linear response in r²SCAN run on NaPd₂H₂ (I4/mmm) finished: electron-phonon coupling constant λ = 0.63
linear response in PBEsol run on LiIn (Pm3̄m) finished: electron-phonon coupling constant λ = 0.65
linear response in PBEsol run on BaPdSi₃ (I4mm) finished: electron-phonon coupling constant λ = 0.48
linear response in PBEsol run on NaIr2Si2 (I4/mmm) finished: electron-phonon coupling constant λ = 0.44
linear response in PBEsol run on La₆YTh (Fm3̄m) finished: electron-phonon coupling constant λ = 1.65
linear response in PBEsol run on SrPt₃Al₂ (P6/mmm) finished: electron-phonon coupling constant λ = 0.27
linear response in PBEsol run on Y₂ReRu₃ (P6₃/mmc) finished: electron-phonon coupling constant λ = 0.85
linear response in PBEsol run on ReOs₃ (P6₃/mmc) finished: electron-phonon coupling constant λ = 0.35
linear response in PBEsol run on ThPd₅ (P6̄2m) finished: electron-phonon coupling constant λ = 0.24
linear response in PBEsol run on BaTl2Ga2 (I4/mmm) finished: electron-phonon coupling constant λ = 0.41
linear response in PBEsol run on TiNbC₂ (R3̄m) finished: electron-phonon coupling constant λ = 0.51
linear response in PBEsol run on Ba₂ZnAlGe₂ (P3m1) finished: electron-phonon coupling constant λ = 0.88
linear response in PBEsol run on Pt₅TlSb (P4/mmm) finished: electron-phonon coupling constant λ = 0.15
linear response in PBEsol run on NaCaC₂ (Imm2) finished: electron-phonon coupling constant λ = 0.25
linear response in r²SCAN run on Nb6AlTe (Pm-3) finished: electron-phonon coupling constant λ = 1.48
linear response in PBEsol run on Mg3Ga (Pm-3m) finished: electron-phonon coupling constant λ = 0.47
linear response in PBEsol run on Zr₄PdP (P4/mcc) finished: electron-phonon coupling constant λ = 0.52
linear response in PBEsol run on SrPtGe (P2₁3) finished: electron-phonon coupling constant λ = 0.20
linear response in r²SCAN run on DyPd₂Ga₃ (P6/mmm) finished: electron-phonon coupling constant λ = 0.59
linear response in r²SCAN run on ordered SnSb₀.₅As₀.₅ (R3̄m) finished: electron-phonon coupling constant λ = 0.57
linear response in r²SCAN run on Zr₅Pb₃Se (P6₃/mcm) finished: electron-phonon coupling constant λ = 0.23
linear response in PBEsol run on BaCuP (P63/mmc) finished: electron-phonon coupling constant λ = 0.18
linear response in PBEsol run on SrPd₂Ge₂ (I4/mmm) finished: electron-phonon coupling constant λ = 0.71
linear response in PBEsol run on TaNb (Cmmm) finished: electron-phonon coupling constant λ = 1.10 [experiment: TaNb (alloy, Im-3m): electron–phonon coupling constant 0.708 (by McMillan's formula)]